Calculated properties

crystal; space group; case; theory; remark; result; lab value
Pd6 Sb1 Ta1; P4/mmm; -; r2SCAN meta-GGA; -; formation energy -0.41 eV/atom; -
Mg2SnSiAs4; I-4; -; r2SCAN+rVV10 and r2SCAN; -; "largest shear thickness coupling k2 0.4 %; largest clamped film e31f 0.14 C/m²; largest harvesting figure 0.2 GPa"; -
Au1 Na3 S2; R-3c; -; BLYP; doubtful: it includes the strain energy of another functional's geometry; formation energy -1.04 eV/atom; -
Ga1 Mg1 Ni2; P4/mmm; using the MgPd2Ga cell parameters; SevenNet-l3i5 (machine-learned potential); -; lowest optical phonon at the zone centre (negative if imaginary) 50.98 cm⁻¹; -
F5 Na2 Ti1; P21/c; -; r2SCAN+U; -; "energy above hull 8 meV/atom; density 3.00 g/cm³"; -
Cr8 Si8 Ta3; Pnma; -; r2SCAN meta-GGA; -; "states at the Fermi level per eV per atom of its element (Ta 5d) 0.55; states at the Fermi level per eV per atom of its element (Cr 3d) 0.91; states at the Fermi level per eV per atom of its element (Si 3p) 0.097"; -
TmRu2Ge2; I4/mmm; -; r2SCAN meta-GGA; -; bulk modulus 154 GPa; -
Ac1 Pu1 Te2; R-3m; -; r2SCAN+rVV10; -; "site moments (Pu) 5.39 μB; site moments (Te) -0.03 μB"; -
Co1 Pd3 Sc4; P4/mmm; -; r2SCAN meta-GGA; -; "log moment slope with log volume 1.35; hydrostatic bulk modulus 115 GPa"; -
Mn2HfGe4O12; P4/nbm; -; HSE06 hybrid DFT; -; sizes of the largest moments within atomic spheres (Mn) 4.23 μB; -
Br6 Cs1 Pb1 Tm1; P312; -; r2SCAN+rVV10; -; "electrons per atom (filled shells, Cs 5p) 6.0; band centre from the valence band top (filled shells, Cs 5p) -6.71 eV; electrons per atom (filled shells, Pb 6s) 2.0; band centre from the valence band top (filled shells, Pb 6s) -6.08 eV; electrons per atom (filled shells, Pb 6p) 1.3; electrons per atom (filled shells, Tm 5d) 1.7"; -
Mg1 Rb2 Se6 U2; C2/m; -; HSE06 hybrid DFT; -; theoretical least direct gap 2.05 eV; -
thorium oxyselenide (ThOSe); P4/nmm; holes; HSE06 + spin-orbit coupling; -; "highest power factor over relaxation time (with a coefficient of at least 100 microvolt per K, 300 K) 2.5 ×10¹⁰ W/(m K² s); highest power factor over relaxation time (with a coefficient of at least 100 microvolt per K, 600 K) 13 ×10¹⁰ W/(m K² s)"; -
Au1 Ga3 Sc4; P4/mmm; -; r2SCAN meta-GGA; -; "electrons per atom (filled shells, Ga 4p) 2.4; band centre from the Fermi level (filled shells, Ga 4p) -2.77 eV"; -
delafossite silver indium oxide; -; -; DFT-LDA; -; volume 14.4 Å³/atom; volume = 14.63 Å³/atom (diffraction)
Li4WO5; P-1; -; r2SCAN + spin-orbit coupling; -; "valence spin splitting 0.00 meV; valence spin splitting coefficient α 0.00 eV Å; conduction spin splitting 0.00 meV; conduction spin splitting coefficient α 0.00 eV Å"; -
Pd5 Se1; C2/m; (001) facet, outermost layer a half-occupied layer of Se, subsurface Pd; r2SCAN meta-GGA; -; tensile surface stress averaged over directions 2.5 N/m; -
zircon-type scandium orthophosphate; I41/amd; -; r2SCAN meta-GGA; -; "rms displacement along one axis at 298 K (Sc) 0.062 Å; rms displacement along one axis at 298 K (P) 0.056 Å; rms displacement along one axis at 298 K (O) 0.077 Å"; -
In1 Sb1 Se1; P21/m; -; r2SCAN+rVV10; -; "density 5.23 g/cm³; energy above competing phases 32 meV/atom; cohesive energy 3.12 eV/atom"; -
F8 K3 Re1; P63mc; -; HSE06 hybrid DFT; -; theoretical band gap 3.72 eV; -
alpha-aluminium oxide; R-3c; Cl-on-O substitution next to H at an interstitial site; HSE06 hybrid DFT; at or just beyond a band edge in HSE06; "transition level above valence band (0/-2) 8.20 eV; transition level below conduction band (0/-2) -0.10 eV"; -
Cl10 Cs3 O1 Ru2; I4/mmm; -; r2SCAN+rVV10; -; "electrons per atom (filled shells, Cl 3p) 5.4; band centre from the Fermi level (filled shells, Cl 3p) -2.39 eV"; -
Y2Pd3PtAl4; P-4m2; -; r2SCAN meta-GGA; -; "permittivity at 633 nm (ε1) -11; permittivity at 633 nm (ε2) 8.9"; -
Fe1 Ni2 Pt6; Fmmm; -; r2SCAN meta-GGA; -; states at the Fermi level 0.54 per eV per atom; -
Ag2 Cl8 Cu1 Pu1; P-1; -; r2SCAN+rVV10; -; "hole mass (at 2° from [1−10]) 0.91 m_e; hole mass (at 14° from the normal to the ab plane) 3.3 m_e; hole mass (at 14° from [110]) 7.7 m_e"; -
wadeite (K2ZrSi3O9); -; Zr-on-Si antisite; r2SCAN with HSE06 band edges; further charges may be stable; "unpaired electrons (charge 0) 0.00; unpaired electrons (charge -1) 1; unpaired electrons (charge -2) 0.00; unpaired electrons (charge -3) 1"; -
As1 Ba1 Fe2 Sb1; I4mm; -; PET-OMat-S (machine-learned potential); -; "shear modulus (Hill average) 23.58 GPa; Young's modulus (Hill average) 61.54 GPa; elastic constant C11 87.62 GPa; elastic constant C12 23.71 GPa; elastic constant C13 47.08 GPa; elastic constant C33 62.52 GPa"; -
B1 Ni1 Rh2 Sc1; P4/mmm; -; HSE06 hybrid DFT; -; theoretical band gap 0.00 eV; -
B4 F2 Gd4 O11; C2/c; -; r2SCAN meta-GGA; -; net magnetic moment 0.00 μB/atom; -
Co2MnSi0.25Sn0.75; Fm-3m; substitutionally disordered alloy; r2SCAN meta-GGA; -; volume 12.6 Å³/atom; -
Bi2 Ga4 Ge1 Te1; I-42m; -; r2SCAN+rVV10; -; net magnetic moment 0.00 μB/atom; -
Ca3 Ga2 Ge2; C2/m; -; r2SCAN meta-GGA; -; "unscreened plasma energy of free electrons 3.12 eV; least unscreened plasma energy over polarisations 2.10 eV; lowest plasmon 13.21 eV; sunlight absorbed by an opaque piece 54 %; daylight through a 10 nm film 32 %; width of hyperbolic range 0.30 eV"; -